First-principles data

Q: What does r²SCAN+rVV10 give for F4 Pb1 Ra1 (P4/nmm)?
A: The exfoliation energy is 21.0 meV/Å².

Task: estimate the r²SCAN+rVV10 result for B11 K3 Si3 (Cm).
Answer: volume 12.8 Å³ per atom

Q: What does r²SCAN+U+rVV10 give for Co1 Cs1 I8 Y5 (P4/m)?
A: The density is 5.05 g/cm³ and the energy above competing phases is 24 meV/atom.

Q: What does CHGNet 0.3.0 (machine-learned potential) give for ε-Ti2N (P42/mnm) (+1.6% uniaxial strain along [110])?
A: The energy relative to the unstrained cell is 1.994 meV/atom and the uniaxial stress, positive in tension is 3.113 GPa.

Task: estimate the DFT (r2SCAN) result for Al7 Hf6 (R-3m).
Answer: density 8.86 g/cm³, energy above competing phases -12 meV/atom, cohesive energy 5.36 eV/atom and states at Fermi level 0.39 per eV per atom

Task: estimate the PET-OMAD-S (machine-learned potential) result for gallium monoarsenide (P = 4 GPa).
Answer: shear modulus (Hill average) 38.60 GPa, Young's modulus (Hill average) 100.3 GPa, elastic constant C11 115.9 GPa, elastic constant C12 66.65 GPa, elastic constant C44 52.16 GPa and Poisson's ratio (Hill average) 0.299
When GaAs (F-43m) at ambient pressure is measured, the Young's modulus is 117 GPa, the C11 is 118.8 GPa (single crystal, 293 K, ultrasonic), the C12 is 54.8 GPa and the Poisson's ratio is 0.244 (isotropic average of measured elastic constants). When GaAs (zincblende, F-43m) at ambient pressure is measured, the shear modulus is 48.8 GPa (isotropic polycrystal average) and the C44 is 59.4 GPa (single crystal, pure).

Task: estimate the DFT (PBE) result for RbFeO2 (Pnma).
Answer: energy of formation -1.50 eV per atom

Q: What does r²SCAN+rVV10 give for Ba2 Lu1 S2 Sb1 (I4/mmm)?
A: The net moment is 0.00 μB per atom.

Task: estimate the PET-MAD-S 1.6 (machine-learned potential) result for AuPd2InSn2 (P-3m1) (remark: without LO-TO splitting).
Answer: top optical phonon 175 cm⁻¹

Task: estimate the revPBE result for Co1 Si1 V1 (F-43m) (uniaxial strain ε = +2% along [001]).
Answer: calculated smallest direct gap 0.952 eV

Task: estimate the r²SCAN+rVV10 result for CsCl2F (P4/mmm).
Answer: density 3.14 g/cm³, energy above competing phases 12 meV/atom and cohesive energy 2.69 eV/atom

Task: estimate the r²SCAN+rVV10 result for As1 H3 Ni1 O6 (P63).
Answer: energy of formation -1.08 eV per atom